Computed values

crystal, symmetry, case, method, remark, result, measured
PuY2LaO8, Cmmm, -, r2SCAN shifted to the HSE06 gap, -, long-wavelength refractive index 2.16; ε∞ 4.68; n at 589 nm 2.34; long-wavelength birefringence 0.156; double refraction for 589 nm light 0.328; photon energy hν at the 1 per micron onset of direct absorption 2.17 eV, -
Ir3LaGe2, P6/mmm, -, DFT (r2SCAN), -, ρ 13.45 g/cm3; energy above the convex hull of competing phases 8 meV per atom; E_coh per atom 6.22 eV/atom; electronic density of states at the Fermi level N(EF) 0.22 per eV per atom, -
PdLa2Si, Amm2, -, DFT (r2SCAN), -, average interband contribution to Im(ε) in the 800–2500 nm range 38, -
In4As3Te, I-42m, -, r2SCAN+rVV10, -, ΔHf -0.27 eV/atom, -
HgZn4S5, I-4m2, -, hybrid DFT (HSE06), -, volume 21.1 Å^3/atom, -
Th3P4-type La3Se4, -, -, r2SCAN+rVV10, -, 5d orbital population per La atom (occupied states) 1.9; 4f orbital population per La atom (occupied states) 0.2; mean energy of the filled lanthanum 4f states measured from the Fermi level -2.79 eV; 4p orbital population per Se atom (occupied states) 4.5; mean energy of the filled selenium 4p states measured from the Fermi level -4.30 eV, -
BaLi2GeSe2S2, C2, -, DFT (r2SCAN), -, "effective hole mass along a direction tilted 6° from the normal to the a–b plane 0.72 m_0; b-axis hole mass mh,b 0.82 m_0; hole effective mass at 6° from the a axis 2.0 m_0", -
Im-3m Ta(110) on Pnma SrV2O6(100), -, -, r2SCAN+rVV10 with HSE06 band edges, this method failed a lab check: a barrier's change between two metals on one substrate, electron barrier height 0.488 eV; hole barrier height 3.72 eV, -
CdSiN2 (010) surface, Pna21, thickness t = 10.0 Å, DFT (PBEsol), -, surface electron affinity 4.23 eV, -
PuY2TlO8, Cmmm, -, DFT (r2SCAN), -, Vzz(Tl) -56.0 ×10²¹ V/m²; quadrupole asymmetry parameter for thallium 0.41; Vzz(Y) -7.01 ×10²¹ V/m²; quadrupole asymmetry parameter for yttrium 0.56, -
K2NiF4-type dibarium stannate, -, "uniaxially strained by +4.5% along [100], zero transverse strain", GLLB-SC, -, calculated Eg (direct) 5.183 eV, -
ordered Mg0.5Zn0.5O, R3m, +2.4% (10-10) biaxial strain, hybrid DFT (HSE06), -, calculated Eg (direct) 3.080 eV, "Mg0.5Zn0.5O (alloy, P63mc): band gap = 4.5 eV (film)"
TlGeIrO6, P-31c, -, DFT (r2SCAN), -, energy above the convex hull 60 meV per atom; E_coh per atom 4.46 eV/atom; ρ 8.84 g/cm3; formation energy per atom including spin-orbit coupling -1.112 eV/atom, -
Fe2Al9, P21/c, -, DFT (r2SCAN), -, ρ 3.57 g/cm3; energy above the convex hull of competing phases 35 meV per atom; E_coh per atom 3.92 eV/atom; electronic density of states at the Fermi level N(EF) 0.31 per eV per atom, -
C3H7NO2S (cysteine), P21/c, -, r2SCAN+rVV10, -, average Bader charge of C 0.67 e; average Bader charge of H 0.25 e; average Bader charge of O -1.28 e; average Bader charge of N -1.19 e; average Bader charge of S -0.02 e, -
MnSi (manganese silicide), P213, same cell size and shape as WSi, DFT (PBEsol), -, B0 57 GPa, -